DFT results

According to DFT-HSE06, LaY3Se4 (P63/mmc) has a calculated E_g of 0.00 eV. At the r2SCAN+U level, Fe32O35 (P1) shows a total magnetic moment per atom of 0.00 μB per atom. At the DFT-r2SCAN level, TlYbS2 (R-3m) shows a Tl phonon band center of 43 cm-1, an Yb phonon band center of 99 cm-1 and a S phonon band center of 202 cm-1. At the r2SCAN+U level, VAlCa2O5 (Cm) shows an RMS atomic displacement (Ca, a axis, 298 K) of 0.086 angstrom, a u_rms(Ca) along b at 298 K of 0.074 angstrom, a root mean square atomic displacement (Ca, ∥ c, 298 K) of 0.096 angstrom, an RMS atomic displacement (Al, a axis, 298 K) of 0.065 angstrom, a u_rms(Al) along b at 298 K of 0.059 angstrom and a root mean square atomic displacement (Al, ∥ c, 298 K) of 0.067 angstrom. According to DFT-r2SCAN, ZnPt4La2As3 (P-4m2) has a mean imaginary dielectric constant ε₂ due to interband transitions at wavelengths of 800 to 2500 nm of 26. At the DFT-r2SCAN level, SnGa2Ag3 (Cmcm) shows a width of the photon-energy range with hyperbolic dispersion of 0.00 eV and a mean imaginary dielectric constant ε₂ due to interband transitions at wavelengths of 800 to 2500 nm of 48. At the DFT-r2SCAN level, Mg3AgFe2 (P4/mmm) shows an electronic density of states near the Fermi level (within about 0.2 eV) of 0.530 states/eV per atom, a spin polarization P close to the Fermi level of -42.36 % and a maximum spin magnetic moment on a single atom of 2.784 μB. At the rigid-ion Morse (force field) level, ZrNiO3 (R-3) (ε_biax = +0.5% in the (10-10) plane) shows a lowest zone-center optical phonon frequency (negative if imaginary) of 147.8 cm-1. At the rVV10 level, Hf2S3Te (Pm) shows a lowest zone-center optical phonon frequency (negative if imaginary) of 56.39 cm-1. According to DFT-PBEsol, FrTl2TaO4 (I-42m) has a lowest zone-center optical phonon frequency (negative if imaginary) of -33.76 cm-1, an average electronic part of the relative permittivity of 4.580 and an orientationally averaged refractive index in the long-wavelength limit of 2.140. According to r2SCAN+U, Tl6NpCl12 (P-1) has an absolute local spin moment on Np including SOC of 2.73 μB. At the DFT-r2SCAN level, a neutral Pd vacancy in LiLuPdGe (F-43m) (32-atom cell) shows an average outward movement of the atoms coordinating the defect site of -0.113 angstrom and a largest displacement magnitude among host-lattice atoms of 0.204 angstrom. According to an estimate of Ce³⁺'s light (PBEsol ΔSCF and a learned potential's force constants, scaled to measurement), SrTlAsO4 (P212121) has an estimated Ce³⁺ 5d→4f emission energy of 3.31 eV. At the r2SCAN+rVV10 level, Rb5SiAs3 (Pnma) shows a compression modulus of 19 GPa. According to r2SCAN with HSE06 band edges, the point defect N_S in copper germanium sulfide (Imm2) (Wyckoff site 2b, x = 0, y = 0.5, z = 0.26) has an acceptor ionization energy (0/-) of 0.04 eV and an acceptor level (0/-) below E_c of 0.61 eV. According to DFT-r2SCAN, Zn5PtPd2 (I4/mmm) has a shear elastic modulus of 48.3 GPa, an E-modulus of 131 GPa, a Poisson coefficient of 0.36, a crystal density of 10.9 g cm⁻³, a bulk modulus of 151 GPa and an A_U of 1.2.